Computed values

When Ca₅GeSb₂ (#62) is calculated with r2SCAN+rVV10, the energy above hull is 0.0 meV/atom, the cohesive energy is 3.65 eV/atom, the density is 3.58 g/cm³ and the formation energy with spin-orbit coupling is -1.063 eV/atom.
We ran hybrid DFT (HSE06) on amorphous Si83Y11Al6 oxide (remark: a learned potential made the glass) and found that its theoretical gap with tail states is 6.004 eV.
When Pr2OCl3 (C2/m) is calculated with r2SCAN+rVV10, the volume is 24.5 Å³/atom.
When melt-quenched amorphous Se₀.₄₃Te₀.₂₂Sb₀.₁₉Ge₀.₁₆ is calculated with r2SCAN+rVV10 (remark: a learned potential made the glass), the harmonic heat capacity (100 K) is 0.193 J/(g K), the harmonic heat capacity (150 K) is 0.222 J/(g K), the harmonic heat capacity (200 K) is 0.236 J/(g K), the harmonic heat capacity (250 K) is 0.243 J/(g K), the harmonic heat capacity (300 K) is 0.247 J/(g K) and the harmonic heat capacity (400 K) is 0.252 J/(g K).
We ran r2SCAN with HSE06 band edges on interstitial O in YAG (Y3Al5O12) (Ia-3d) and found that its unpaired electrons (charge +1) is 1, its unpaired electrons (charge 0) is 0.00 and its unpaired electrons (charge -2) is 0.00.
When PdAu₄In (#12) is calculated with DFT (r2SCAN), the interband ε2 (0.5 eV) is 51, the interband ε2 (0.75 eV) is 39, the interband ε2 (1 eV) is 27, the interband ε2 (1.25 eV) is 21, the interband ε2 (1.5 eV) is 15 and the interband ε2 (2 eV) is 11.
When VCu₆₃ (#225) is calculated with DFT (r2SCAN), the largest atomic moment is 2.00 μB, the magnetisation is 0.05 T, the size of the spin polarisation at Fermi level is 4 % and the lead of parallel spins over the best other order is 95 meV per magnetic atom.
When Li₄OsH₆ (#167) (300 K) is calculated with DFT (r2SCAN), the lattice thermal conductivity (a) is 3.7 W/(m K) and the lattice thermal conductivity (b) is 3.7 W/(m K).
We ran vdW-DF-cx on Os₄O₅ (#63) (remark: doubtful: it includes the strain energy of another functional's geometry) and found that its formation energy is -0.32 eV/atom.
We ran DFT (r2SCAN) on a random solid solution of Ni₃Pt₀.₅Al₀.₅ (#221) and found that its mean sizes of spin moments in atomic spheres (Ni) is 0.60 μB and its mean sizes of spin moments in atomic spheres (Pt) is 0.28 μB.
When Sr₂CaPd₄In₃ (#115) is calculated with DFT (r2SCAN), the width of hyperbolic range is 0.00 eV and the mean interband ε2 from 800 to 2500 nm is 32.
We ran MEAM (force field) on Mn₅Fe (#8) (+1.6% (100) biaxial strain) and found that its volume is 12.4 Å³/atom.
When ScTa₅C₅ (#12) is calculated with DFT (r2SCAN), the elastic constant (C44) is 158 GPa, the elastic constant (C55) is 195 GPa, the elastic constant (C66) is 149 GPa, the elastic constant (C15) is -25.3 GPa, the elastic constant (C25) is 1.9 GPa and the elastic constant (C35) is 28.4 GPa.
When Y₅Nb₂O₁₂ (#12) is calculated with DFT (r2SCAN), the log moment slope with log volume is 1.88 and the hydrostatic bulk modulus is 161 GPa.
When Nb₅W₅Mo₂ (#12) is calculated with DFT (r2SCAN), the field gradient Vzz (Mo) is 1.28 ×10²¹ V/m², the field gradient's asymmetry (Mo) is 0.10, the quadrupole coupling size (Mo) is 0.679 MHz and the highest NQR line (Mo) is 0.203 MHz.
When a (201)-oriented Lu₂Pd₂Sn surface (#127) is calculated with the study of adsorption in HSE06+D4 (starting from r2SCAN's structures), the adsorption energy of H by HSE06+D4 is -0.68 eV, the adsorption energy of N by HSE06+D4 is -0.32 eV and the adsorption energy of H less that of N by HSE06+D4 is -0.36 eV.
When a potassium antisite on the sodium site (K(Na)) in KNaS (#62) (Δμ at the growth limit of lowest defect ΔHf) is calculated with r2SCAN with HSE06 band edges, the formation energy with Fermi level at valence band top (charge 0) is 0.34 eV.
When ordered Zr₀.₅Ti₃.₅AuAg (#107) is calculated with DFT (r2SCAN), the density of states within about 0.4 eV of the Fermi level is 0.677 states/eV per atom and the energy of mixing from Zr4AuAg and Ti4AuAg in the P4/mmm structure is 11.75 meV/atom.
We ran r2SCAN and HSE06 on Sr₂ZnIrO₆ (#2) and found that its electronic permittivity is 5.59, its ionic permittivity is 17.8, its refractive index is 2.36, its birefringence is 0.020, its reflectance below the gap is 0.164 and its electronic polarisability is 17.8 Å³ per formula unit.
We ran r2SCAN+D3(BJ) on C16H6S6 (C2/c) (at 6 GPa) and found that its lattice constant a is 32.59 Å, its lattice constant b is 3.477 Å, its lattice constant c is 10.34 Å, its density is 2.259 g/cm³, its mean distance to the nearest neighbour is 1.325 Å and its shortest distance from S to its first shell of neighbours is 1.710 Å. Experimentally, C16H6S6 (C2/c) has a = 33.689, b = 3.883, c = 11.105 Å (160 K, X-ray diffraction, on the paper's own axes).
When the (001) surface of Mg2Ni4C (I41/amd) (5.6 Å film) is calculated with MACE-MPA-0 (machine-learned potential), the surface energy is 1.49 J/m2.
When SrLa2Zn (P4mm) is calculated with DFT (r2SCAN), the nearest neighbours (La–Zn) is 3.20 Å, the nearest neighbours (Sr–Zn) is 3.38 Å and the nearest neighbours (La–La) is 3.74 Å.
When La₂CuGe (#11) is calculated with DFT (r2SCAN), the states at the Fermi level is 0.77 per eV per atom.
When C on As's site in ZrCuSiAs-type LaZnAsO (P4/nmm) is calculated with r2SCAN with HSE06 band edges (remark: further charges may be stable), the unpaired electrons (charge 0) is 1 and the unpaired electrons (charge -1) is 0.00.